When CsBa2Mn2F11 (space group I4/mmm, tetragonal) is calculated with r²SCAN+U, the Néel temperature is 4.0 K, the mean-field transition temperature T_MF is 103 K, the θ_CW is -98 K, the spin wave (SW) bandwidth W_SW is 4.7 meV, the highest magnon speed is 2.9 km s⁻¹ and the slowest magnon speed is 0.87 km s⁻¹.
We ran Boltzmann equation in r²SCAN+rVV10 on platinum(IV) sulfide (space group P-3m1, trigonal) (temperature: 300) (remark: relaxed again to a c axis 8% longer than its try's) and found that its direction-averaged lattice contribution to the thermal conductivity at 300 K from Boltzmann transport theory at the r2SCAN level is 86.25 W/m-K, its smallest eigenvalue of the κ_L tensor at 300 K (r2SCAN-BTE) is 4.51 W/m-K, its ratio of maximum to minimum directional lattice thermal conductivity at 300 K from the Boltzmann transport equation with the r2SCAN functional is 28.21, its mean ratio of phonon line width to phonon frequency at 300 K (DFT-BTE, r2SCAN) is 0.27 % and its proportion of κ_L due to wave-like phonon tunnelling at 300 K (Boltzmann equation, r2SCAN) is 0.09 %. In the lab, PtS2 (P-3m1) shows a thermal conductivity of 85.6 W/(m K) (film, 4 nm, in the basal plane, 295 K, optothermal Raman).
We ran r²SCAN+rVV10 on Ag12Zn12PdIn11Se36 (space group Cm, monoclinic) and found that its max. atomic moment is 0.83 μ_B, its volume magnetization μ_0M is 0.00 T and its magnetic energy difference ΔE = E_other − E_FM (lowest-energy other order) is -26 meV per magnetic atom.
When Rb3Mo2Cl9 (space group P63/mmc, hexagonal) is calculated with r²SCAN+U+rVV10, the average spin moment per Mo atom including induced moments is 3 μ_B.
When L12 TiIr3 (space group Pm-3m, cubic) ((001) plane strained biaxially by -1%) is calculated with LDA, the softest optical mode frequency at q = 0 (negative if unstable) is 135.2 cm⁻¹.
When AgZnFeF6 (space group P-31c) (at 300 K) is calculated with r²SCAN+U, the a-axis κ_ph within one 100 nm crystallite is 1.7 W/m-K, the phonon thermal conductivity in the b direction inside one 100 nm grain is 1.7 W/m-K and the lattice thermal conductivity along the c axis within a single 100 nm grain is 0.87 W/m-K.
When Ca2LaLu (space group P4mm) is calculated with r2SCAN, the in-plane ρ_0 × λ (⊥ c) is 31.83 10⁻¹⁶ Ω m² and the out-of-plane (c-axis) ρλ product is 39.77 10⁻¹⁶ Ω m².
We ran r2SCAN on Mg5Au2Bi2 (space group Cmce, orthorhombic) and found that its ⟨q_Bader⟩(Mg) is 1.55 e, its ⟨q_Bader⟩(Au) is -2.22 e and its ⟨q_Bader⟩(Bi) is -1.67 e.
We ran r2SCAN on alpha-WB (space group I41/amd) and found that its shear modulus is 221 GPa and its Young's modulus of elasticity is 551 GPa. Experiment gives WB (β, orthorhombic Bf CrB-type, Cmcm) a Young's modulus of 608 GPa.
We ran r²SCAN+U on lithium nickel borate (space group P-1, triclinic) and found that its total magnetic moment per atom is 0.0 μ_B/atom.
We ran r²SCAN+rVV10 and r²SCAN on Li2C6H4O8S2·2H2O (space group P-1, triclinic) and found that its Fröhlich polaron constant α of conduction electrons is 6.11, its hole Fröhlich coupling constant is 7.98 and its average energy of the polar longitudinal-optic modes is 77 meV.
When WPt4 (space group I4/m, tetragonal) is calculated with r2SCAN, the shortest Pt–Pt bond length is 2.74 Å and the W–Pt nearest-neighbor distance is 2.75 Å.